According to PET-MAD-S 1.6 (machine-learned potential), rock salt LiCl in No. 225 (-3% equibiaxial strain in (110)) has an energy difference ΔE with respect to the unstrained lattice of 7.437 meV atom⁻¹ and an average in-plane normal stress (+ tensile, − compressive) of -2.463 GPa. According to GGA-PBEsol, wurtzite AlN in P63mc has an elastic stiffness constant C$_{13}$ of 107.2 GPa, an elastic stiffness constant C$_{33}$ of 357.3 GPa, an elastic stiffness constant C$_{44}$ of 110.8 GPa, a Poisson's ratio ν$_{H}$ in the Hill approximation of 0.253, an estimated Vickers hardness (empirical correlation) of 18.01 GPa and a longitudinal acoustic velocity (polycrystalline average) of 10.54 km s⁻¹. When it is measured, the C13 is 99 GPa, the C33 is 390 GPa (wurtzite, 300 K), the C44 is 125 GPa, the Poisson's ratio is 0.25 (ceramic, 298 K), the Knoop hardness is 1200 kgf/mm² (ceramic, 100 g load) and the longitudinal speed of sound is 10.73 km/s (ceramic, sample density 3.254 g/cm3). According to a learned potential, harmonic, on a structure that the potential relaxed and DFT didn't, Mg$_{5}$Hg$_{3}$Sb in No. 193 has a wavenumber of the lowest-lying q = 0 optical phonon computed with an ML potential (negative for an unstable mode) of -32 cm^-1, a highest zone-centre mode wavenumber from an ML force field neglecting LO/TO splitting of 263 cm^-1, a lowest phonon frequency at cell-doubling wavevectors from a machine-learning potential (negative if imaginary) of -41 cm^-1, a largest imaginary phonon frequency from a machine-learning potential (given as negative, 0 if none) of -41 cm^-1 and a highest phonon frequency from a machine-learned interatomic potential of 263 cm^-1. According to r²SCAN, BeCN$_{2}$ in No. 14 has a theoretical density of 2.70 g/cm^3, a ΔE vs. competing phases of -80 meV atom⁻¹ and an E$_{coh}$ per atom of 5.84 eV atom⁻¹. According to r2SCAN+U, LiNiO$_{2}$ in No. 15 has a heat of formation of -1.50 eV atom⁻¹. In the lab, LiNiO2 (R-3m) shows a formation enthalpy of -593.2 kJ/mol (powder, 298 K, high-temperature oxide melt drop solution calorimetry). At the PBE+D3 level, CaMgSi in No. 62 shows a calculated E$_{gap}$ (HOMO-LUMO) of 0.000 eV. At the r²SCAN level, RbAuO(O$_{2}$) in No. 15 shows a theoretical density of 5.36 g/cm^3, a ΔE vs. competing phases of 87 meV atom⁻¹ and an E$_{coh}$ per atom of 3.17 eV atom⁻¹. According to PET-OMat-S (machine-learned potential), LiBPbO$_{4}$ in No. 82 (in the LiBGeO$_{4}$ lattice) (remark: without LO-TO splitting) has a maximum zone-center phonon frequency (no LO-TO splitting) of 980 cm^-1. According to r²SCAN, inverse spinel Co$_{2}$MnO$_{4}$ in No. 74 has a theoretical density of 5.56 g/cm^3, a ΔE vs. competing phases of 33 meV atom⁻¹, an E$_{coh}$ per atom of 5.01 eV atom⁻¹ and a density of states at the Fermi energy of 0.16 per eV per atom. According to r²SCAN, Sc$_{2}$TeO$_{6}$ in No. 162 has a net magnetic moment μ of 0.00 Bohr magnetons per atom. At the r²SCAN level, NaPdSn in No. 121 shows a volume of 23.9 Å^3/atom. At the r2SCAN+U level, KFe$_{3}$TiO$_{7}$ in No. 149 shows a max. atomic moment of 3.96 μ_B and an energy change from FM to the most stable non-FM ordering of -238.6 meV per magnetic atom. According to linear response in r2SCAN, NiAs-type PtPb has a r2SCAN electron-phonon coupling strength of 0.74. At the r2SCAN+rVV10 level, monoclinic InGaO$_{3}$ shows a volume of 12.2 Å^3/atom. In experiments on InGaO3 (P63/mmc), the volume is 11.42 Å³/atom (diffraction). According to r2SCAN+rVV10, Cs2NaTaTe4 in I-4 has a volume of 45.2 Å^3/atom. According to GGA-PBEsol, ordered Sr$_{0.25}$Ca$_{0.75}$S in No. 221 has a heat of formation of -2.18 eV atom⁻¹. At the r2SCAN+rVV10 level, β-NaGaO$_{2}$ shows a theoretical density of 4.00 g/cm^3, a ΔE vs. competing phases of 11 meV atom⁻¹ and an E$_{coh}$ per atom of 4.55 eV atom⁻¹. In experiments on it, the density is 3.91 g/cm³ (β-NaFeO2 type). According to WC, TiSn$_{3}$S$_{4}$Te$_{4}$ in No. 12 has an electronic DOS in a window of about ±0.4 eV centered on the Fermi energy of 0.424 states/eV per atom. At the PBE+D3(BJ) level, a two-dimensional structure of TaWS$_{4}$ in No. 12 (2-layer slab) shows a cleavage energy of 0.61 J/m2. According to r2SCAN+rVV10, a (20-1)-oriented surface of PbGeS$_{2}$ in No. 2 has a surface energy σ of 0.38 J/m2. According to r²SCAN, CdSnS2 in P-6m2 has a volume of 26.8 Å^3/atom. At the r2SCAN+rVV10 level, Rb$_{2}$PaTaSe$_{6}$ in No. 160 (spin polarisation off) shows a theoretical density of 5.94 g/cm^3 and an E$_{coh}$ per atom of 4.56 eV atom⁻¹. According to r²SCAN, antifluorite Rb$_{2}$Se (+1.2% equibiaxial strain in (001)) has an electron effective mass of 0.33 mₑ. According to r²SCAN, NaYbS$_{2}$ in No. 166 has a heat of formation of -1.90 eV atom⁻¹. According to PBEsol+DMFT at 600 K with a fixed double counting, paramagnetic, Hf3Fe4Ge4 in Immm (double counting: fixed, kelvin: 600) has a DMFT spectral gap in the paramagnetic state of 0.0 eV, a ratio of the DMFT effective mass to the band mass of 2.5, a DMFT Sommerfeld coefficient C$_{el}$/T per formula unit of 86.6 mJ/(mol K²), a largest long-time local moment (z component, paramagnetic DMFT) of 1.1 μ_B and a largest instantaneous local magnetic moment along one axis from DMFT of 2.00 μ_B. According to r2SCAN+rVV10, HoSbTe in No. 129 (remark: 4f moments left out) has a net magnetic moment μ of 0.00 Bohr magnetons per atom. At the r2SCAN with spin-orbit coupling level, HgCdGeTe$_{4}$ in No. 82 shows a r²SCAN single-axis weight of the spin polarisation at the bottom of the conduction band of 50 %, a r²SCAN-calculated overall uniaxial share of spin polarisation at the conduction band edge of 50 % and a ΔE$_{valley}$ (VBM, r2SCAN) of 0.000 meV. According to the Bethe-Salpeter equation (on r2SCAN's bands), BaHgO$_{2}$ in No. 12 has a S$_{1}$ exciton binding energy (BSE) of 1.114 eV, an energy offset ΔE of the lowest optically bright exciton from the lowest singlet state of 591 meV, a total oscillator strength f$_{tot}$ of the first bright exciton of 0.30 per nm³, an oscillator strength of the first bright exciton along its strongest polarization direction of 0.9 per nm³ and an energy of the lowest singlet exciton relative to the lowest triplet of 371.6 meV. At the PET-OMAD-S (machine-learned potential) level, ordered Ga$_{0.75}$Al$_{0.25}$N in No. 121 shows a lattice thermal conductivity (κ$_{xx}$ + κ$_{yy}$ + κ$_{zz}$)/3 at 300 K of 103.2 W/m·K, an in-plane (⊥ c) lattice thermal conductivity at 300 K of 105.1 W/m·K, a c-axis component of the lattice thermal conductivity tensor at 300 K of 99.48 W/m·K and an average κ$_{L}$ at 300 K (isotopically pure) of 112.4 W/m·K. According to r²SCAN, CoRuGa2 in Fm-3m has an E$_{coh}$ per atom of 4.44 eV atom⁻¹. At the GGA-PBEsol level, B$_{2}$PSb in No. 160 (+3% equibiaxial strain in (0001)) shows a calculated bandgap of 0.48 eV. At the LDA level, CrB-type ScSi in Cmcm (remark: doubtful) shows a ⟨v$_{F}$⟩ of 4.219 10⁵ m/s.